Within LDA, SbAl (I4_1/amd) is found to have a mean atomic volume of 21.9 A^3/atom. In experiments on SbAl (F-43m), the volume is 28.86 Å³/atom (diffraction).
Within LDA, ZrTiN2 (P-6m2) is found to have a mean atomic volume of 10.4 A^3/atom.
Within r2SCAN, FeCoNi2 (P4/mmm) is found to have a formation energy per atom of -0.10 eV atom⁻¹.
B1 CaSe was studied in PET-OMAD-S (machine-learned potential), where its Poisson's ratio νH in the Hill approximation equals 0.224, its isotropic aggregate VP equals 4.819 km/s, its transverse elastic wave velocity in the polycrystal equals 2.874 km/s and its Debye temperature ΘD from the average sound velocity equals 322.8 K.
YNb4TcRu4 (R-3m) was studied in linear response in PBEsol, where its electron-phonon coupling parameter λel-ph equals 1.21.
Within an independent-particle absorption spectrum (r2SCAN+rVV10, shifted to HSE06's gap), K2AuBi (Cmcm) (gap: HSE06, wavelength: 589, thickness: 500) is found to have a calculated offset of the absorption edge above Eg of 0.35 eV, a polarization-dependent absorption edge shift of 0.34 eV, a linear absorption coefficient at a wavelength of 589 nm of 10.54 per μm, a theoretical maximum solar cell efficiency for a film 500 nm thick of 21.9 %, a n(589 nm) of 4.57 and a birefringence (λ = 589 nm) of 2.431.
Within r2SCAN, Sr2ScAsO6 (P-3m1) is found to have a net magnetization of 0.00 μB per atom.
Ca2Ge2ICl5 (P3m1) was studied in r2SCAN+rVV10, where its net magnetization equals 0.00 μB per atom.
Within PBE, PbCd4Se5 (Imm2) is found to have a direction-averaged hole mass mh (harmonic mean) of 2.081 m_e.
Within r2SCAN+U, Sr2Ni(SeO3)3 (P-1) is found to have a calculated minimum direct band gap of 3.65 eV.
Within PET-OMAD-S (machine-learned potential), InAlN2 (R3m) (-0.8% (0001) biaxial strain) is found to have a strain energy of 1.653 meV atom⁻¹ and an average in-plane stress (σxx + σyy)/2 (tensile > 0) of -2.616 GPa.
AlB2-type NbB2 was studied in PBE (remark: doubtful), where its electronic density of states near the Fermi level (within about 0.4 eV) equals 0.332 states/eV per atom.